First-principles data

tetragonal La₃SbN (space group P4/mbm); r²SCAN+rVV10; shear modulus: 38.2 GPa; Young's modulus: 99.0 GPa; Poisson ratio: 0.29; density: 7.09 g/cm³; hydrostatic bulk modulus: 80.4 GPa; universal anisotropy index: 0.05
KGd(CO3)2 (space group C2/c); DFT-r2SCAN; shear modulus: 25.0 GPa; Young's modulus: 65.4 GPa; Poisson ratio: 0.31; density: 3.94 g/cm³; hydrostatic bulk modulus: 52.4 GPa; universal anisotropy index: 4.5
TeSe5 (space group C2); r²SCAN+rVV10; shear modulus: 12.2 GPa; Young's modulus: 30.8 GPa; Poisson ratio: 0.26; density: 5.18 g/cm³; hydrostatic bulk modulus: 16.2 GPa; universal anisotropy index: 6.7
orthorhombic Sr₂HfO₄ (space group Pbca); DFT-r2SCAN; shear modulus: 58 GPa; Young's modulus: 152 GPa
Mg3TiIr2 (space group Fd-3m); DFT-r2SCAN; shear modulus: 58.2 GPa; Young's modulus: 149 GPa; Poisson ratio: 0.28; density: 7.99 g/cm³; hydrostatic bulk modulus: 113 GPa; universal anisotropy index: 0.20
orthorhombic Rh₃Te₂ (space group Cmcm); DFT-r2SCAN; shear modulus: 56 GPa; Young's modulus: 150 GPa
monoclinic C₄H₆ClN₃Zn (space group P2₁/c); r²SCAN+rVV10; shear modulus: 8.3 GPa; Young's modulus: 22.1 GPa; Poisson ratio: 0.33; density: 2.00 g/cm³; hydrostatic bulk modulus: 19.0 GPa; universal anisotropy index: 4.9
orthorhombic Y₂GaSi₂ (space group Immm); DFT-r2SCAN; shear modulus: 53.3 GPa; Young's modulus: 132 GPa; Poisson ratio: 0.24; density: 4.93 g/cm³; hydrostatic bulk modulus: 83.4 GPa; universal anisotropy index: 0.38
orthorhombic Tl₂CaO₄ (space group Cmcm); DFT-r2SCAN; shear modulus: 47 GPa; Young's modulus: 126 GPa
tetragonal Mn₇Pd₉ (space group I4/mmm); DFT-r2SCAN; shear modulus: 67.3 GPa; Young's modulus: 175 GPa; Poisson ratio: 0.30; density: 9.43 g/cm³; hydrostatic bulk modulus: 145 GPa; universal anisotropy index: 0.96
hexagonal TlBi₂ (space group P6/mmm); r²SCAN+rVV10; shear modulus: 12.0 GPa; Young's modulus: 33.1 GPa; Poisson ratio: 0.38; density: 11 g/cm³; hydrostatic bulk modulus: 47.6 GPa; universal anisotropy index: 1.3
monoclinic Sr₈Pt₂Au (space group C2/m); DFT-r2SCAN; shear modulus: 11.1 GPa; Young's modulus: 28.7 GPa; Poisson ratio: 0.29; density: 4.75 g/cm³; hydrostatic bulk modulus: 23.0 GPa; universal anisotropy index: 0.83
orthorhombic RbN₂ (space group Immm); DFT-r2SCAN; shear modulus: 10 GPa; Young's modulus: 26 GPa
monoclinic La₄PtSeS₂ (space group P2/m); r²SCAN+rVV10; shear modulus: 33.8 GPa; Young's modulus: 88.5 GPa; Poisson ratio: 0.31; density: 6.95 g/cm³; hydrostatic bulk modulus: 76.5 GPa; universal anisotropy index: 0.67
monoclinic Sr₂N₂S (space group C2/c); DFT-r2SCAN; shear modulus: 32.4 GPa; Young's modulus: 81.2 GPa; Poisson ratio: 0.25; density: 3.79 g/cm³; hydrostatic bulk modulus: 54.7 GPa; universal anisotropy index: 0.80
hexagonal SiO₂ (space group P6₁); DFT-r2SCAN; shear modulus: 38 GPa; Young's modulus: 75 GPa; vs experiment: SiO2 (amorphous): shear modulus 31.1 GPa, Young's modulus 73 GPa (bulk)
hexagonal Mg₁₄CoBi (space group P6̄m2); DFT-r2SCAN; shear modulus: 21.1 GPa; Young's modulus: 54.4 GPa; Poisson ratio: 0.29; density: 2.88 g/cm³; hydrostatic bulk modulus: 42.3 GPa; universal anisotropy index: 0.13
Ca3NiGe3 (space group C2/m); DFT-r2SCAN; shear modulus: 39.2 GPa; Young's modulus: 96.6 GPa; Poisson ratio: 0.23; density: 4.33 g/cm³; hydrostatic bulk modulus: 59.6 GPa; universal anisotropy index: 0.25
tetragonal BaIrGa₆ (space group P4/mmm); DFT-r2SCAN; shear modulus: 37 GPa; Young's modulus: 96 GPa
rhombohedral ScFeCo₂ (space group R3̄m); DFT-r2SCAN; shear modulus: 55.9 GPa; Young's modulus: 149 GPa; Poisson ratio: 0.33; density: 6.68 g/cm³; hydrostatic bulk modulus: 146 GPa; universal anisotropy index: 0.67
monoclinic Ir₃Ge₅ (space group P2₁/c); DFT-r2SCAN; shear modulus: 87 GPa; Young's modulus: 222 GPa
orthorhombic BeGe₃O₇ (space group Cmcm); DFT-r2SCAN; shear modulus: 69 GPa; Young's modulus: 179 GPa
Na9Ho8F33 (space group P1); DFT-r2SCAN; shear modulus: 21 GPa; Young's modulus: 56 GPa
Nb3GeN (space group Cmcm); DFT-r2SCAN; shear modulus: 101 GPa; Young's modulus: 263 GPa
triclinic V₃S₅ (space group P1); DFT-r2SCAN; shear modulus: 49.7 GPa; Young's modulus: 117 GPa; Poisson ratio: 0.17; density: 3.82 g/cm³; hydrostatic bulk modulus: 54.6 GPa; universal anisotropy index: 0.73
Cu3Se2 (space group P-421m); DFT-r2SCAN; shear modulus: 25 GPa; Young's modulus: 67 GPa
m-HfO₂; DFT (LDA); shear modulus: 106 GPa; Young's modulus: 271 GPa; vs experiment: shear modulus 109.2 GPa (powder, sonic resonance at room temperature), Young's modulus 246 GPa (monoclinic, ceramic, 298 K)
tetragonal Sr₂OTe (space group P4/nmm); r²SCAN+rVV10; shear modulus: 21.2 GPa; Young's modulus: 55.7 GPa; Poisson ratio: 0.31; density: 4.94 g/cm³; hydrostatic bulk modulus: 49.1 GPa; universal anisotropy index: 4.2
tetragonal K₃Ta(O₂)₄ (space group I4̄2m); DFT-r2SCAN; shear modulus: 18.7 GPa; Young's modulus: 48.2 GPa; Poisson ratio: 0.29; density: 3.93 g/cm³; hydrostatic bulk modulus: 36.6 GPa; universal anisotropy index: 0.84
SbS2 (space group C2/m); r²SCAN+rVV10; shear modulus: 21.2 GPa; Young's modulus: 52.7 GPa; Poisson ratio: 0.24; density: 4.42 g/cm³; hydrostatic bulk modulus: 32.3 GPa; universal anisotropy index: 0.78
Sc2Ti2BiSb (space group I4mm); DFT-r2SCAN; shear modulus: 44.3 GPa; Young's modulus: 112 GPa; Poisson ratio: 0.26; density: 6.51 g/cm³; hydrostatic bulk modulus: 76.8 GPa; universal anisotropy index: 0.77
trigonal LaRhSbO₆ (space group P312); DFT-r2SCAN; shear modulus: 53.8 GPa; Young's modulus: 144 GPa; Poisson ratio: 0.34; density: 6.14 g/cm³; hydrostatic bulk modulus: 141 GPa; universal anisotropy index: 0.68